First-principles data

1. C16H18CuN4O12 (P-1): r2SCAN+rVV10 magnetic moment at the Cu site 0.70 μ_B
2. Mg4NiO5 (C2/m): r2SCAN+U magnetic moment at the Ni site 1.69 μ_B
3. Fe2CoB2 (P4/mbm): DFT-r2SCAN magnetic moment at the Fe site 2.36 μ_B, magnetic moment at the Co site 1.71 μ_B, magnetic moment at the B site -0.06 μ_B
4. Cs2HgNpCl6 (Pmmn): r2SCAN+rVV10 magnetic moment at the Np site 2.86 μ_B
5. CaNiUS3 (Cmcm): DFT-r2SCAN magnetic moment at the Ni site -0.29 μ_B, magnetic moment at the U site 2.06 μ_B
6. CuSeO4 (C2221): r2SCAN+U magnetic moment at the Cu site 0.74 μ_B; vs observed: CuSeO4 (Pnma): ordered moment 0.9 μB (for Cu, give or take 0.1, at 7.2 K, by neutron diffraction, on a powder)
7. Rb3PaPu3S8 (R-3m): r2SCAN+rVV10 magnetic moment at the Pa site 0.82 μ_B, magnetic moment at the Pu site 4.76 μ_B
8. FeRh2Zn (Fm-3m): DFT-r2SCAN magnetic moment at the Fe site 3.38 μ_B, magnetic moment at the Rh site 0.63 μ_B, magnetic moment at the Zn site -0.03 μ_B
9. Ti2PtAgAl2 (P-6m2): DFT-r2SCAN magnetic moment at the Ti site 0.66 μ_B, magnetic moment at the Pt site 0.05 μ_B, magnetic moment at the Ag site 0.03 μ_B
10. CaPuTiO6 (P-31c): DFT-r2SCAN magnetic moment at the Pu site 2.04 μ_B, magnetic moment at the O site -0.07 μ_B
11. Co2Pt (I41/amd): DFT-r2SCAN magnetic moment at the Pt site 0.33 μ_B
12. Sc6NiIn2 (P-62m): DFT-r2SCAN magnetic moment at the Ni site 0.10 μ_B, magnetic moment at the In site -0.06 μ_B
13. V6FeGa (Amm2): DFT-r2SCAN magnetic moment at the Fe site 2.06 μ_B
14. Cu3TcBr2F6 (C2/m): DFT-r2SCAN magnetic moment at the Tc site 1.71 μ_B
15. Ba8Sn2Ge (C2/m): DFT-r2SCAN magnetic moment at the Ge site -0.08 μ_B
16. TiV5W4 (P4/mmm): DFT-r2SCAN magnetic moment at the Ti site 0.23 μ_B
17. CrFe3Ir4 (I4/mmm): DFT-r2SCAN magnetic moment at the Cr site -2.52 μ_B
18. KTlTaCl6 (P-31c): r2SCAN+rVV10 magnetic moment at the Ta site 0.55 μ_B
19. CoIr (C2/m): DFT-r2SCAN magnetic moment at the Co site 2.12 μ_B, magnetic moment at the Ir site 0.55 μ_B
20. RbNiSbF6 (P3): r2SCAN+U magnetic moment at the Ni site 1.73 μ_B
21. Fe3Ni4Ga (I4/mmm): DFT-r2SCAN magnetic moment at the Ni site 0.69 μ_B, magnetic moment at the Ga site -0.05 μ_B
22. BiPaV2O8 (I-4m2): DFT-r2SCAN magnetic moment at the Pa site 0.22 μ_B
23. MnAu5 (P4/mmm): DFT-r2SCAN magnetic moment at the Mn site 4.15 μ_B
24. V5Ru6Pd (Immm): DFT-r2SCAN magnetic moment at the Pd site -0.09 μ_B